* MoZrN (space group No. 129): DFT (r2SCAN) states at the Fermi level 0.39 per eV per atom
* CuPr4LiO8 (space group No. 65): hybrid DFT (HSE06) (remark: 4f levels left out) calculated band gap 2.75 eV
* PtPd2Te4 (space group No. 12): DFT (r2SCAN) interband ε2 (3 eV) 7.3, interband ε2 (5 eV) 6.1
* LaSiF7 (space group No. 14), calculated at 300 K: DFT (r2SCAN) frequency below which heat is carried in 100 nm grains (50%) 48 cm-1, frequency below which heat is carried in 100 nm grains (90%) 370 cm-1
* Ga2Mg5As6 (space group No. 55): hybrid DFT (HSE06) calculated least direct gap 0.15 eV, calculated band gap with spin-orbit coupling 0.10 eV, calculated least direct gap with spin-orbit coupling 0.16 eV
* Y2Co12P7 (space group P-6): r2SCAN + spin-orbit coupling spin magnetisation 0.43 T; vs expt.: saturation moment per atom 0.1762 μB (powder, 1.4 K, pulsed-field magnetisation up to 56 T)
* ZnPdBa4 (space group No. 15): DFT (r2SCAN) mean Bader charge (Ba) 0.80 e, mean Bader charge (Pd) -1.75 e, mean Bader charge (Zn) -1.45 e
* ZnInGaO4 (space group R3m), Ti on Zn's site: DD-RSH-CAM (remark: further charges may be stable) transition level above valence band (+2/+1) 3.76 eV
* WNaCs2Cl6 (space group No. 225): r2SCAN+U+rVV10 energy above hull 0.0 meV/atom, density 4.09 g/cm³
* Ba2Pd4PtSb3 (space group P-4m2): DFT (r2SCAN) states at the Fermi level per eV per atom of its element (Ba 5d) 0.41, states at the Fermi level per eV per atom of its element (Pd 4d) 0.39, states at the Fermi level per eV per atom of its element (Pt 5d) 0.78, states at the Fermi level per eV per atom of its element (Sb 5s) 0.037, states at the Fermi level per eV per atom of its element (Sb 5p) 0.65
* PaTh4O10 (space group No. 87): DFT (r2SCAN) volume 14.5 Å³/atom
* Mg3CaBa4 (space group No. 47): DFT (r2SCAN) plasma energy (a) 3.0 eV, plasma energy (b) 2.5 eV, plasma energy (c) 2.3 eV
* HfTi2PdNi3P4 (space group Pm): hybrid DFT (HSE06) volume 14.1 Å³/atom
* interface between Re(0001) and wolframite-structured MgWO4(010): r2SCAN+rVV10 (remark: this method failed a lab check: a work of adhesion's change between two substrates) work of separation 1.07 J/m², work of adhesion (at most twice the metal's surface energy) 1.07 J/m², contact angle 132 degrees
* BeSi2C3 (space group No. 194): DFT (r2SCAN) volume 9.2 Å³/atom
* Zn2CdO3 (space group No. 157): CAM-B3LYP calculated smallest direct gap 4.782 eV
* IrFe3Sr4Si4 (space group No. 6): r2SCAN+rVV10 largest spin moment within a sphere 2.45 μB
* La6AtO12 (space group No. 148): DFT (r2SCAN) energy above hull 0.0 meV/atom, density 6.47 g/cm³, formation energy with spin-orbit coupling -3.035 eV/atom
* Zn2Al2S5 (space group C2): a fit to the RPA's screening (on r2SCAN's bands) inverse range of the screening 1.26 Å⁻¹
* Ti4TaV3Mn2 (space group Amm2): DFT (LDA) density of states within about 0.2 eV of the Fermi level 1.457 states/eV per atom
* CaMg2Bi2(10-11) with a Pd4S(110) overlayer: r2SCAN+rVV10 (remark: this method failed a lab check: work of separation) work of separation 2.15 J/m²
* PdCu3Br8 (space group No. 12): hybrid DFT (HSE06) sizes of the largest moments within atomic spheres (Cu) 0.57 μB, sizes of the largest moments within atomic spheres (Br) 0.15 μB
* ZrAl3(001) with a V5Si3(100) overlayer: r2SCAN+rVV10 work of separation 3.48 J/m², shortest distance across 2.51 Å, contact potential -0.37 eV
* InNbTeO5(TeO3) (space group Pca21): DFT (r2SCAN) (remark: signs depend on the cell's orientation) Pockels coefficient (r33) -11.0 pm/V, Pockels coefficient (r42) -6.80 pm/V, Pockels coefficient (r23) -3.55 pm/V, Pockels coefficient (r51) -3.46 pm/V, Pockels coefficient (r13) 0.31 pm/V
* TaSrO3 (space group No. 62): DFT (r2SCAN) field gradient Vzz (Sr) 3.53 ×10²¹ V/m², field gradient's asymmetry (Sr) 0.23, quadrupole coupling size (Sr) 26.1 MHz, highest NQR line (Sr) 4.32 MHz
* RuNiZr2Sb2 (space group No. 122): DFT (r2SCAN) bulk modulus 142 GPa
* GaMn4V (space group No. 12): DFT (r2SCAN) largest spin moment within a sphere 3.63 μB
* Si3N4 (space group P63/m), As migration by the vacancy mechanism, β-phase, on N's site, paired with a vacancy of N, charge +1: hybrid DFT (HSE06) migration barrier (along [0 0 1]) 4.99 eV, top of the highest hop in which the guest moves 4.08 eV
* InAlTe3 (space group Cc), Sn on In's site: r2SCAN+rVV10 with HSE06 band edges unpaired electrons (charge +1) 0.00, unpaired electrons (charge 0) 1, unpaired electrons (charge -1) 0.00
* Zn2AgCa2P3 (space group No. 194): DFT (r2SCAN) interband ε2 (0.5 eV) 0.09, interband ε2 (0.75 eV) 0.07, interband ε2 (1 eV) 0.11, interband ε2 (1.25 eV) 0.27, interband ε2 (1.5 eV) 1.3, interband ε2 (2 eV) 2.2
* SnTiSe2Te2 (space group P3m1), at 1.5 GPa: r2SCAN+rVV10 volume 26.2 Å³/atom
* spinel Cr2CdSe4: hybrid DFT (HSE06) calculated least direct gap 1.64 eV, calculated band gap with spin-orbit coupling 1.12 eV; vs expt.: optical gap 1.32 eV (spinel, absorption edge), band gap 1.32 eV (spinel)